Simulation summary

| Formula | Space group | experiment | Theory | Result |
|---|---|---|---|---|
| tetragonal BaLa2S4 | I-42d, no. 122 | - | r2SCAN+rVV10 | linear pressure coefficient of E_g -15.7 meV/GPa; theoretical volume deformation potential of the band gap a_V 1.04 eV; theoretical volume deformation potential of the minimum direct band gap 0.71 eV; bulk modulus 66.3 GPa |
| monoclinic YTiO3F | C2/m, no. 12 | - | r²SCAN | linear pressure coefficient of E_g 16.8 meV/GPa; theoretical volume deformation potential of the band gap a_V -1.37 eV; theoretical volume deformation potential of the minimum direct band gap -1.29 eV; bulk modulus 81.7 GPa |
| monoclinic Ba2SnAsP | P21/m, no. 11 | - | r2SCAN+rVV10 | linear pressure coefficient of E_g 47.8 meV/GPa; theoretical volume deformation potential of the band gap a_V -1.62 eV; theoretical volume deformation potential of the minimum direct band gap -1.79 eV; bulk modulus 33.8 GPa |
| monoclinic AgHfSi2O7 | C2, no. 5 | - | r²SCAN | linear pressure coefficient of E_g 12.3 meV/GPa; theoretical volume deformation potential of the band gap a_V -1.95 eV; theoretical volume deformation potential of the minimum direct band gap -1.82 eV; relative change in magnetic moment per unit volumetric strain, (dM/M)/(dV/V) -0.13; bulk modulus 159 GPa |
| cubic CsTlF3 | Fm-3m, no. 225 | - | r²SCAN | linear pressure coefficient of E_g -132 meV/GPa; theoretical volume deformation potential of the band gap a_V 4.80 eV; theoretical volume deformation potential of the minimum direct band gap 4.54 eV; bulk modulus 36.2 GPa |
| orthorhombic magnesium tungstate (MgWO4) | Pbcn, no. 60 | MgWO4 (wolframite, P2/c): pressure slope of the gap = 13 meV/GPa (single crystal, direct gap, approximate slope, up to 10 GPa, optical absorption), bulk modulus = 160 GPa (powder, high-pressure x-ray diffraction) | r²SCAN | linear pressure coefficient of E_g -18.9 meV/GPa; theoretical volume deformation potential of the band gap a_V 2.35 eV; theoretical volume deformation potential of the minimum direct band gap 2.73 eV; bulk modulus 124 GPa |
| trigonal Li2CeN2 | P-3m1, no. 164 | - | r²SCAN | linear pressure coefficient of E_g 4.9 meV/GPa; theoretical volume deformation potential of the band gap a_V -0.58 eV; theoretical volume deformation potential of the minimum direct band gap -0.40 eV; bulk modulus 117 GPa |
| monoclinic YAg2O4 | C2/c, no. 15 | - | r²SCAN | linear pressure coefficient of E_g -2.5 meV/GPa; theoretical volume deformation potential of the band gap a_V 0.37 eV; theoretical volume deformation potential of the minimum direct band gap 0.41 eV; relative change in magnetic moment per unit volumetric strain, (dM/M)/(dV/V) 0.35; bulk modulus 149 GPa |
| trigonal Rb2PtC2 | P-3m1, no. 164 | - | r²SCAN | linear pressure coefficient of E_g 37.0 meV/GPa; theoretical volume deformation potential of the band gap a_V -1.04 eV; theoretical volume deformation potential of the minimum direct band gap -1.02 eV; bulk modulus 28.2 GPa |
| alpha-NaCuPO4 | - | - | r²SCAN | linear pressure coefficient of E_g -11.5 meV/GPa; theoretical volume deformation potential of the band gap a_V 0.51 eV; theoretical volume deformation potential of the minimum direct band gap 0.60 eV; relative change in magnetic moment per unit volumetric strain, (dM/M)/(dV/V) -0.04; bulk modulus 44.9 GPa |
| triclinic C16H20Br4CdN6O8 | P-1, no. 2 | - | r2SCAN+rVV10 | linear pressure coefficient of E_g 27.2 meV/GPa; theoretical volume deformation potential of the band gap a_V -0.44 eV; theoretical volume deformation potential of the minimum direct band gap -0.44 eV; bulk modulus 16.0 GPa |
| triclinic C38H24Co2N6O10 | P-1, no. 2 | - | r2SCAN+rVV10 | linear pressure coefficient of E_g -24.8 meV/GPa; theoretical volume deformation potential of the band gap a_V 0.42 eV; theoretical volume deformation potential of the minimum direct band gap 0.09 eV; relative change in magnetic moment per unit volumetric strain, (dM/M)/(dV/V) 0.00; bulk modulus 16.8 GPa |